DFT results

| compound | symmetry | case | functional | remark | result | measured |
|---|---|---|---|---|---|---|
| tetragonal Zr2PdAu3Zn2 | P4/nmm, tetragonal | - | DFT-PBE | - | density 11.77 g/cm³; cohesive energy 3.96 eV/atom; states at Fermi level 0.61 per eV per atom | - |
| K | Im-3m | +1% uniaxial strain along [110] | DFT-PBEsol | - | phonon-limited resistivity at 300 K 5.8 μΩ cm | unstrained K (Im-3m): resistivity = 6.15 μΩ cm (DC) |
| tetragonal Sr2SO | P4/mmm, tetragonal | - | PET-OMAD-S (machine-learned potential) | doubtful: the cell and its end members may not have kept one structure | energy of mixing from SrO and SrS in the Fm-3m structure 241.9 meV/atom | - |
| Ti2HfCN2 | P3m1 | Zr substituting for Hf, 1 in 4 | DFT-r2SCAN | - | lattice constant a 3.107 Å; lattice constant c 7.555 Å; mean distance from the doped site to its 6 nearest neighbours 2.264 Å; change in volume per atom 0.417 % | - |
| LiBGeSe4 | I-4 | - | DFT-PBEsol | doubtful | lattice thermal conductivity along the c axis at 300 K 5.246 W/(m K) | - |
| Li4H3 | R-3m | - | rev-vdW-DF2 | - | energy of formation -0.38 eV/atom | - |
| rhombohedral Li2BaMg2Si2 | R-3m, rhombohedral | - | PBEsol with the coupling to phonons | - | Sommerfeld coefficient γ 2.36 mJ/(mol K²) | - |
| rhombohedral Ca2PI | R-3m, rhombohedral | -0.8% biaxial strain in the (11-20) plane | HSE06@PBE | - | calculated band gap 2.37 eV | - |
| monoclinic Y2CuCoO6 | P21/c, monoclinic | - | r2SCAN+U | - | volume 10.8 Å³/atom | - |
| Al2PSb | P-4m2 | -2% uniaxial strain along [100] | PBE+D3(BJ) | - | energy relative to the unstrained cell 3.154 meV/atom; uniaxial stress, positive in tension -2.089 GPa | - |
| tetragonal ordered HgSe0.5S0.5 | P-4m2, tetragonal | - | DFT-PBE | - | volume 28.7 Å³/atom | - |
| tetragonal YbAu2 | I4/mmm, tetragonal | - | DFT-r2SCAN | - | density 15.07 g/cm³; energy above competing phases -35 meV/atom; cohesive energy 3.78 eV/atom; states at Fermi level 1.51 per eV per atom | - |
| rhombohedral ordered GaTe0.5Se0.5 | R3m, rhombohedral | nanosheet, 3 layers | PBE+D3(BJ) | - | cleavage energy 0.34 J/m2 | - |
| orthorhombic SrPd2Ag3 | Amm2, orthorhombic | - | DFT-r2SCAN | - | phonon-limited resistivity at 300 K along the best direction in r2SCAN 5.92 μΩ cm | - |
| monoclinic BaP3 | C2/m, monoclinic | - | DFT-r2SCAN | - | volume 24.7 Å³/atom | - |
| hexagonal OsB2 | P63/mmc, hexagonal | - | DFT-PBEsol | - | density of states within about 0.2 eV of the Fermi level 0.323 states/eV per atom; shear modulus (Hill average) 193.6 GPa; Young's modulus (Hill average) 489.2 GPa; elastic constant C11 485.9 GPa; elastic constant C12 188.2 GPa; elastic constant C13 248.6 GPa | OsB2 (Pmmn): Young's modulus = 410 GPa (polycrystal, nanoindentation) |
| cubic RuRhAgCu | F-43m, cubic | on the lattice of RuRhAgAl | DFT-PBEsol | - | density of states within about 0.2 eV of the Fermi level 1.448 states/eV per atom; mean Fermi velocity 2.288 10⁵ m/s; spin polarisation near the Fermi level 27.03 %; largest spin moment on one atom 0.844 μB | - |
| rhombohedral Sr4NiRe2O12 | R-3m, rhombohedral | - | r2SCAN+U | - | energy of formation -2.55 eV/atom | - |
| orthorhombic SrPd5P3 | Cmcm, orthorhombic | - | DFT-r2SCAN | - | density 7.73 g/cm³; energy above competing phases 25 meV/atom; cohesive energy 4.32 eV/atom; states at Fermi level 0.35 per eV per atom | - |
| tetragonal BaCuZnP2 | I-4m2, tetragonal | wavelength: 633, thickness: 10 | DFT-PBEsol | - | least plasma energy over polarisations 3.33 eV; reflectance at 633 nm 32 %; plasmonic quality −ε1/ε2 at 633 nm 0.00; lightness L* 65; redness a* -2; yellowness b* -3 | - |
| CrVO4-type VPO4 | Cmcm, orthorhombic | - | DFT-r2SCAN | - | density 3.77 g/cm³; energy above competing phases -53 meV/atom; cohesive energy 5.79 eV/atom | - |
| orthorhombic K6CuAsO2 | Cmmm, orthorhombic | - | r2SCAN+rVV10 | - | volume 25.4 Å³/atom | - |
| tetragonal La2WO6 | I-42m, tetragonal | +2% biaxial strain in the (001) plane | DFT-PBE | - | volume 17.2 Å³/atom | unstrained La2WO6 (Pmn21): volume = 15.04 Å³/atom (298 K, diffraction) |
| rhombohedral Rb2KYF6 | R-3, rhombohedral | - | DFT-r2SCAN | - | density 3.46 g/cm³; energy above competing phases 10 meV/atom; cohesive energy 4.73 eV/atom | - |